Computed values

| crystal | space group | system | theory | remark | result | measured |
|---|---|---|---|---|---|---|
| defect chalcopyrite MgGa2Se4 | - | using the MgAl2Se4 cell parameters | DD-r2SCANH | - | calculated smallest direct gap 3.409 eV | unstrained MgGa2Se4 (defect chalcopyrite-like, tetragonal, I-4): band gap 2.96 eV (powder, 300 K, UV-Vis-NIR diffuse reflectance) |
| Mn6C2N | P-31m | - | r2SCAN meta-GGA | - | states at the Fermi level 0.53 per eV per atom | - |
| ZnGaAsS | R3m | - | Boltzmann equation in r2SCAN+rVV10 | - | share of the lattice thermal conductivity that is tunnelling between modes at 300 K by the Boltzmann equation in r2SCAN 1.00 %; ratio of the best direction's lattice thermal conductivity to the worst's at 300 K by the Boltzmann equation in r2SCAN 1.05; lattice thermal conductivity in its worst direction at 300 K by the Boltzmann equation in r2SCAN 21.67 W/(m K); mean width of the phonons, as a share of their frequency, at 300 K by the Boltzmann equation in r2SCAN 1.40 %; mean lattice thermal conductivity at 300 K by the Boltzmann equation in r2SCAN 22.41 W/(m K) | - |
| GdKO2 | R-3m | - | DFT (PBEsol) | - | lowest optical phonon at the zone centre (negative if imaginary) -96.35 cm⁻¹ | - |
| ZrTi2Co3 | P4/mmm | - | r2SCAN meta-GGA | - | reflectance (450 nm) 53 %; reflectance (550 nm) 49 %; reflectance (633 nm) 49 %; reflectance (650 nm) 49 % | - |
| β-CoSO4 | - | neutral antisite Co on the S sublattice (CoS), supercell of 48 atoms | r2SCAN+rVV10 | not the ground state | calculated widest gap near the Fermi level 0.503 eV; calculated gap between filled and empty levels 0.138 eV | - |
| calcite-type ScBO3 | R-3c | - | TPSSh | - | calculated band gap 5.58 eV | - |
| Ti2SbTe | P-6m2 | - | r2SCAN+rVV10 | - | density 6.50 g/cm³; energy above competing phases 60 meV/atom; cohesive energy 4.44 eV/atom; states at Fermi level 0.52 per eV per atom | - |
| YCrWO6 | P-31c | - | r2SCAN+U | - | electron mass (in the ab plane) 6.5 m_e; electron mass (along c) 2.5 m_e | - |
| CuAlTeSe | Cc | Te vacancy (VTe) | HSE06 hybrid DFT | further charges may be stable | transition level above valence band (+2/0) 0.43 eV; transition level below conduction band (+2/0) 1.73 eV | - |
| PS | P21/c | - | r2SCAN+rVV10 shifted to the HSE06 gap | - | refractive index at 589 nm (perpendicular to the bc plane) 2.42; refractive index at 589 nm (along c) 2.48; refractive index at 589 nm (along b) 2.77 | - |
| Fr2SrF4 | I4/mmm | - | r2SCAN meta-GGA | - | energy above hull 7 meV/atom; density 5.85 g/cm³; formation energy with spin-orbit coupling -3.389 eV/atom | - |
| Pd7Cu4Ag | C2/m | - | r2SCAN meta-GGA | - | formation energy -0.06 eV/atom | - |
| TiPoO4 (011) | C2/c | - | r2SCAN meta-GGA | - | surface energy 0.62 J/m2 | - |
| Pb3Hg3SeTe4S | Cm | - | HSE06 hybrid DFT | - | calculated band gap 0.88 eV | - |
| La5As4P | I4/mmm | - | HSE06 hybrid DFT | doubtful: it includes the strain energy of another functional's geometry | formation energy -1.83 eV/atom | - |
| RbMo3Se3 | P63/m | - | r2SCAN with spin–orbit coupling | The undoped crystal's own electrons and holes change the coefficient by 10 μV/K or more up to 10²⁰ per cm³ at 300 K, up to 10²⁰ at 600 K and up to 10²⁰ at 900 K, and the second set's often at heavier doping and lower temperature too. Those values, of which some even have their sign reversed, hang on the gap, and on giving electrons and holes the same relaxation time. r2SCAN can close a real gap. HSE06 gives these bands no gap | undoped Seebeck coefficient (a, 300 K) 12 μV/K; undoped Seebeck coefficient (a, 600 K) -170 μV/K; undoped Seebeck coefficient (a, 900 K) -242 μV/K; undoped Seebeck coefficient (c, 300 K) -1 μV/K; undoped Seebeck coefficient (c, 600 K) -2 μV/K; undoped Seebeck coefficient (c, 900 K) -7 μV/K | - |
| W3P | I-42m | - | r2SCAN meta-GGA | - | bulk modulus 309 GPa | - |
| AuGeTeO6 | C2/c | - | r2SCAN meta-GGA | - | mean Bader charge (Au) 1.09 e; mean Bader charge (Ge) 2.53 e; mean Bader charge (Te) 3.39 e; mean Bader charge (O) -1.17 e | - |
| AgInMo2O8 | P-3m1 | - | r2SCAN meta-GGA | - | electron effective mass 3.00 m_e | - |
| NaAu(SO4)2 | P21/c | - | r2SCAN meta-GGA | - | mean Bader charge (Na) 0.92 e; mean Bader charge (Au) 1.35 e; mean Bader charge (S) 4.02 e; mean Bader charge (O) -1.29 e | - |
| TlAgHg2Si2O2F12 | P1 | - | r2SCAN meta-GGA | - | formation energy -2.33 eV/atom | - |
| CaLaP | I4/mmm | - | r2SCAN+rVV10 | - | magnetic moment 0.00 μB/atom | - |
| R-Nb2O5 | C2/m | - | r2SCAN meta-GGA | - | electronic permittivity 4.71; ionic permittivity 16.9; refractive index 2.17; birefringence 0.079; reflectance below the gap 0.136; electronic polarisability 13.0 Å³ per formula unit | Nb2O5 (B, C2/c): refractive index 2.64 (at 632.8 nm) |
| NiGe2 | Fm-3m | (111) surface, 13.1 Å film | r2SCAN meta-GGA | - | work function 4.54 eV | - |
| Eu3IrO7 | Cmcm | - | r2SCAN meta-GGA | - | states at the Fermi level per eV per atom of its element (Eu 5d) 0.047; states at the Fermi level per eV per atom of its element (Eu 4f) 1.38; states at the Fermi level per eV per atom of its element (Ir 5d) 0.83; states at the Fermi level per eV per atom of its element (O 2p) 0.17 | - |
| Na2HfTeO6 | P-31c | - | r2SCAN meta-GGA | - | density 5.56 g/cm³; cohesive energy 5.02 eV/atom | - |
| Sc4Co2NiGa | R-3m | - | r2SCAN with spin–orbit coupling | - | orbital moments (spins along c, Co) 0.050 μB; orbital moments (spins along c, Ni) 0.033 μB; orbital moments (spins along a, Co) 0.050 μB; orbital moments (spins along a, Ni) 0.034 μB | - |
| Hg2Zn3Se4Te | Imm2 | - | DFT (PBEsol) | - | formation energy -0.42 eV/atom | - |
| Sn2GeSi5 | P-42m | - | PET-MAD-S 1.6 (machine-learned potential) | - | lowest optical phonon at the zone centre (negative if imaginary) 73.44 cm⁻¹ | - |
| Ag3Au4Al2 | C2/m | - | r2SCAN meta-GGA | - | field gradient Vzz (Al) 2.04 ×10²¹ V/m²; field gradient's asymmetry (Al) 0.12; quadrupole coupling size (Al) 7.23 MHz; highest NQR line (Al) 2.16 MHz | - |
| GaP(110) (F-43m) on top of LiF(100) (Fm-3m), lattice match 2 | - | - | r2SCAN+rVV10 | - | work of separation 0.217 J/m²; shortest distance across 2.01 Å; interface dipole 1.32 eV | - |